DFT results

When Nb<sub>2</sub>SnSb<sub>3</sub> (space group Cm) is calculated with r²SCAN+rVV10, the heat of formation is -0.3 eV atom⁻¹.
We ran PBEsol+D3(BJ) on dimagnesium silicide (space group Fm-3m) (-2.25% biaxial strain in the (001) plane) and found that its wavenumber of the lowest-lying optical phonon at the Brillouin zone centre (negative if imaginary) is 284.5 1/cm.
When zinc tetracyanonickelate(II) (space group Cccm) (no spin) is calculated with r²SCAN, the volume is 17 A^3/atom.
We ran r²SCAN+U on CsFeGeO4 (space group Cc) and found that its volume is 18 A^3/atom.
When CaPd<sub>2</sub>As<sub>2</sub> (space group I4/mmm) is calculated with r²SCAN, the crystal density is 7.053 g/cc, the average nearest-neighbor distance is 2.650 Å, the a-axis lattice constant is 4.302 Å, the c-axis length is 10.24 Å and the mean bond length between the Ca site and its 16 nearest neighbours is 3.313 Å. In experiments on it, a = 4.282, c = 10.088 Å (ThCr2Si2-type, collapsed tetragonal, powder XRD).
When ZnAl2S4 (space group Fd-3m) is calculated with r²SCANh, the heat of formation is -1.2 eV atom⁻¹.
When BaNdO(BO<sub>3</sub>) (space group P-6m2) is calculated with r²SCAN, for one domain at 0 K, the absolute c-axis piezoelectric strain coefficient d<sub>33</sub> is 0.0 pC/N.
When RbSrOsO<sub>4</sub> (space group P4/nmm) is calculated with r²SCAN, the crystal density is 6.88 g/cc and the E<sub>coh</sub> per atom is 5.08 eV atom⁻¹.
When TaNb<sub>2</sub>C<sub>3</sub> (space group P-3m1) is calculated with PBEsol, the wavenumber of the lowest-lying optical phonon at the Brillouin zone centre (negative if imaginary) is 125.3 1/cm, the basal-plane resistivity due to electron-phonon scattering at 300 K is 18.97 μΩ·cm, the phonon-limited electrical resistivity ρ<sub>c</sub> at 300 K is 19.10 μΩ·cm, the λ<sub>ep</sub> is 0.767 and the electron mean free path at 300 K is 4.248 nm.
We ran r²SCAN on Y<sub>2</sub>V<sub>2</sub>O<sub>3</sub>Se<sub>2</sub> (space group I4/mmm) and found that its theoretical direct band gap is 0.67 eV.
When KCaBiI<sub>6</sub> (space group C2) is calculated with r²SCAN, the crystal density is 3.95 g/cc, the decomposition energy ΔE<sub>d</sub> (compound minus competing phases) is 17 meV/atom and the E<sub>coh</sub> per atom is 2.63 eV atom⁻¹.
We ran SevenNet-0 (machine-learned potential) on CuCo<sub>2</sub>O<sub>2</sub>S<sub>2</sub> (space group Imma) (remark: doubtful: it relaxed to a cell whose proportions differ from the given one's by over 8%) and found that its wavenumber of the lowest-lying optical phonon at the Brillouin zone centre (negative if imaginary) is -59.32 1/cm.
We ran r²SCAN on CaSn(BO<sub>3</sub>)<sub>2</sub> (space group R-3) and found that its volume is 11 A^3/atom. When it is measured, the volume is 10.96 Å³/atom (diffraction).
When ordered Cd<sub>0.5</sub>Zn<sub>0.5</sub> (space group Fd-3m) is calculated with r²SCAN+rVV10, the volume is 18 A^3/atom.
We ran r²SCAN+U on perovskite lutetium chromite and found that its heat of formation is -3.2 eV atom⁻¹.
When Au<sub>2</sub>InBSe<sub>4</sub> (space group C2/c) is calculated with r²SCAN+rVV10, the crystal density is 7.48 g/cc and the E<sub>coh</sub> per atom is 3.67 eV atom⁻¹.
When gallium(II) selenide (space group I4/mcm) is calculated with PBEsol, the volume is 22 A^3/atom. Experimentally, GaSe (P63/mmc) has a volume of 24.13 Å³/atom (diffraction).
We ran AM05 on wurtzite GaP (space group P63mc) and found that its volume is 20 A^3/atom. Experiment gives GaP (F-43m) a volume of 20.24 Å³/atom (diffraction).
When AuCu3-type Pt<sub>3</sub>Y is calculated with PBEsol, the theoretical energy band gap is 0.0 eV.
We ran r²SCAN on Cu2HfGa (space group Fm-3m) and found that its heat of formation is -0.3 eV atom⁻¹.
When SrPtBi (space group Pnma) is calculated with linear response in r²SCAN, the electron-phonon coupling constant λ (r2SCAN) is 0.46.
We ran HSE06 on NaMgBeF<sub>5</sub> (space group C2/c) and found that its theoretical energy band gap is 9.5 eV.
When beta-lead(IV) oxide (at 6 GPa) is calculated with PBE+D3(BJ), the volume is 14 A^3/atom. When PbO2 (P42/mnm) at ambient pressure is measured, the volume is 13.88 Å³/atom (diffraction).
When Ba<sub>2</sub>LuBiO<sub>6</sub> (space group C2/m) is calculated with r²SCAN, the net magnetic moment μ is 0.0 μB/atom.
We ran r²SCAN on full-Heusler Ru<sub>2</sub>TaAl and found that its heat of formation is -0.8 eV atom⁻¹.
We ran r²SCAN+rVV10 on BiCmBr6 (space group P-31c) and found that its heat of formation is -1.4 eV atom⁻¹.
When chalcopyrite CuTlS<sub>2</sub> (space group I-42d) is calculated with PBEsol, the heat of formation is -0.3 eV atom⁻¹. As measured, it has a formation enthalpy of -0.2425 eV/atom (298 K, EMF with Cu4RbCl3I2 solid electrolyte).
When TiTaN (space group P3m1) is calculated with r²SCAN, the basal-plane resistivity due to electron-phonon scattering at 300 K is 23.63 μΩ·cm, the phonon-limited electrical resistivity ρ<sub>c</sub> at 300 K is 15.07 μΩ·cm, the λ<sub>ep</sub> is 0.217 and the electron mean free path at 300 K is 12.31 nm.
We ran HSE06 on beryllium sulphate (space group Cc) and found that its volume is 12 A^3/atom. Measurements on BeSO4 (I-4) find a volume of 11.59 Å³/atom (diffraction).
When HfZrBSi (space group P4/mmm) is calculated with r²SCAN, the near-Fermi-level density of states (DOS, window half-width ≈ 0.2 eV) is 0.373 states/eV per atom, the average Fermi velocity is 7.181 10⁵ m/s, the arithmetic mean of the Voigt and Reuss shear moduli is 74.77 GPa, the E<sub>Hill</sub> is 189.9 GPa, the second-order elastic constant C<sub>11</sub> is 228.6 GPa and the second-order elastic constant C<sub>12</sub> is 140.1 GPa.
When HoPd₄Ge₃ (space group P4/mmm) is calculated with r²SCAN, the volume is 17 A^3/atom.
We ran r²SCAN on W<sub>3</sub>ReSiN<sub>3</sub> (space group P-3m1) and found that its net magnetic moment μ is 0.0 μB/atom.